First-principles data

[r²SCAN] HfZr3C2 (P-3m1): electronic density of states N(EF) with SO coupling = 0.57 per eV per atom, cohesive energy including spin-orbit coupling = 7.04 eV per atom
[MACE-MPA-0 (machine-learned potential)] CrCoNi2 (P4/mmm): minimum optical phonon frequency ω_min at the Γ point (imaginary modes negative) = 163.7 1/cm
[r²SCAN+rVV10] ClH3O4S (Pnma): average Bader volume per H atom = 1.3 Å^3, average Bader volume per S atom = 4.7 Å^3, average Bader volume per Cl atom = 29.3 Å^3, average Bader volume per O atom = 17.3 Å^3
[r²SCAN] Mg2PdPt2Sc2Zn (P-4m2), (100)-oriented surface, ScMgPdPt-terminated, with ScMgPtZn beneath and, on the other side, ScMgPtZn-terminated, with ScMgPdPt beneath: avg. surface energy γs = 1.28 J/m^2, average of the principal surface stresses (mean of both faces, tension positive) = 1.5 N/m
[r²SCAN-L] LaLiTe2 (R-3m): average electron effective mass = 0.48 m₀
[HSE06 + SOC] ordered Mg0.25Zn0.75O (Cm), holes in the valence band: thermopower at 600 K for a doping level of 1e+18 cm⁻³ = 766 μV/K, thermopower at 600 K for a doping level of 1e+19 cm⁻³ = 568 μV/K, thermopower at 600 K for a doping level of 1e+20 cm⁻³ = 372 μV/K, thermopower at 600 K for a doping level of 1e+21 cm⁻³ = 189 μV/K
[r²SCAN+rVV10] Ba5Sb3 (P63/mcm), (0001)-oriented surface, terminated by a half-occupied layer of Ba, with Ba3Sb3 beneath: surface formation energy = 0.51 J/m^2
[r²SCAN+rVV10] BiSe2Sn4Te (P2/m): main component Vzz of the EFG tensor at Bi = 7.77 ×10²¹ V/m², asymmetry parameter of the electric field gradient at Bi = 0.92, magnitude of e²qQ/h at the Bi site = 79.3 MHz, max. NQR freq. (Bi) = 12.3 MHz, main component Vzz of the EFG tensor at Te = 5.85 ×10²¹ V/m², asymmetry parameter of the electric field gradient at Te = 0.22
[r²SCAN] LiPt2 (Fd-3m) (remark: metallic, and in good metals electrons carry most of the heat): bulk/shear modulus ratio = 2.00, speed of longitudinal sound waves = 4.36 km s⁻¹, transverse elastic wave velocity vt = 2.39 km s⁻¹, average acoustic velocity = 2.66 km s⁻¹, Debye temperature = 310 K, minimum lattice contribution to the thermal conductivity = 0.78 W/m·K
[r²SCAN] FeSiTa (P21/m): tantalum 5d density of states at the Fermi energy per eV per tantalum atom = 0.57, iron 3d density of states at the Fermi energy per eV per iron atom = 0.77, silicon 3p density of states at the Fermi energy per eV per silicon atom = 0.11
[r²SCAN+D3(BJ)] 1T'-tantalum ditelluride (C2/m), at 4.5 GPa: maximum distance from Ta to its first-shell neighbors = 2.865 angstrom, dilatation ΔV/V = -8.238 %
[r²SCAN] Li6O6Pa (R-3m): Li–O nearest-neighbor distance = 1.94 angstrom, Pa–O nearest-neighbor distance = 2.15 angstrom
[r²SCAN] copper germanate (P21/c), (001)-plane biaxial strain: -1.5%: maximum distance from O to its first-shell neighbors = 2.055 angstrom, relative change in the (001) interplanar spacing = 1.258 %
[r²SCAN] O15Sr3Ta4Ti (Pc): energy above the ground-state hull = 34 meV atom⁻¹, E_coh per atom = 6.97 eV per atom, ρ = 6.92 g/cm^3, SOC-corrected formation energy = -3.293 eV per atom
[r²SCAN] Gd2GaGe (Amm2): Ga–Ge nearest-neighbor distance = 2.59 angstrom, Gd–Ga nearest-neighbor distance = 3.05 angstrom, Gd–Ge nearest-neighbor distance = 3.05 angstrom
[HSE] Zr3InN2 (P63/mmc): electronic density of states near the Fermi level (within about 0.4 eV) = 0.400 states/eV per atom
[GGA-PBEsol] Co4Ni2PdPt (Cmmm), at 10 GPa: electronic density of states near the Fermi level (within about 0.2 eV) = 1.066 states/eV per atom, spin polarisation near the Fermi level = -71.04 %, G_Hill = 129.6 GPa, E_VRH = 336.9 GPa, highest spin magnetic moment among all atomic sites = 1.746 μ_B, ν_VRH = 0.300
[r²SCAN] KO12P4Pr (P21): single-crystal elastic constant C11 = 84.0 GPa, single-crystal elastic constant C12 = 15.8 GPa, single-crystal elastic constant C13 = 35.2 GPa, single-crystal elastic constant C22 = 89.8 GPa, single-crystal elastic constant C23 = 27.9 GPa, single-crystal elastic constant C33 = 96.8 GPa
[r²SCANh] Sr4ZrSn5O16 (Cm): net magnetic moment μ = 0.00 μ_B/atom
[r²SCAN] Be3Ga2Nb3 (Cmcm): average Nb Bader charge = 0.65 e, average Be Bader charge = 0.67 e, average Ga Bader charge = -1.66 e
[r²SCAN] CaY3Si8 (P-4m2): small-sphere absorption in water over the 400–700 nm range = 17 μm²/μm³, small-sphere absorption in water over the 700–1350 nm range = 5.2 μm²/μm³
[r²SCAN] AsFO4Zr (C2/m): average frequency weighted by the Zr partial VDOS = 227 1/cm, average frequency weighted by the As partial VDOS = 347 1/cm, average frequency weighted by the O partial VDOS = 470 1/cm, average frequency weighted by the F partial VDOS = 306 1/cm
[r²SCAN] Zr3Ni6Al2 (Im-3m): elastic shear modulus = 81.7 GPa, E-modulus = 209 GPa, Poisson's ratio ν = 0.28, ρ = 7.25 g/cm^3, bulk modulus −V(∂P/∂V) = 158 GPa, universal anisotropic index = 0.35
[r²SCAN] Co9LaY2 (R-3m): lanthanum 5d density of states at the Fermi energy per eV per lanthanum atom = 0.41, lanthanum 4f density of states at the Fermi energy per eV per lanthanum atom = 0.13, yttrium 4d density of states at the Fermi energy per eV per yttrium atom = 0.42, cobalt 3d density of states at the Fermi energy per eV per cobalt atom = 0.84
[r²SCAN] HfIrGa (P-62m): hafnium 5d density of states at the Fermi energy per eV per hafnium atom = 0.29, iridium 5d density of states at the Fermi energy per eV per iridium atom = 0.33, gallium 4s density of states at the Fermi energy per eV per gallium atom = 0.012, gallium 4p density of states at the Fermi energy per eV per gallium atom = 0.22
[r²SCAN+SOC] beta-FeB (Pnma): electronic density of states near the Fermi level (within about 0.2 eV) = 0.541 states/eV per atom, highest spin magnetic moment among all atomic sites = 2.166 μ_B, maximum on-site orbital magnetic moment (absolute value) = 0.031 μ_B [expt.: ordered moment = 1.1 μB (for Fe, 4 K, magnetisation)]
[PBEsol + SOC] CuLa2Sb4 (P-4m2): Drude plasma frequency in the a direction = 5.2 eV, ħω_p,c = 1.6 eV
[r²SCAN+rVV10] P6/mmm CoSn(0001) with a P-3m1 Ta2C(0001) overlayer: interface separation energy = 5.31 J/m^2, shortest distance across the interface = 2.55 angstrom, junction contact potential = 0.34 eV
[r²SCAN+rVV10] F4H6O (P-1): average electron effective mass = 0.58 m₀
[HSE] alpha-strontium cyanamide (Pnma), interstitial hydrogen (H_i): (+/−) defect level above the top of the valence band = 2.83 eV, (+/−) defect level below the bottom of the conduction band = 2.01 eV
[HSE] Ba2Cd2Sr (P-3m1): B0 = 14 GPa
[r²SCAN] Co9NbTa2 (P-3m1), (0001)-oriented surface: surface formation energy = 2.53 J/m^2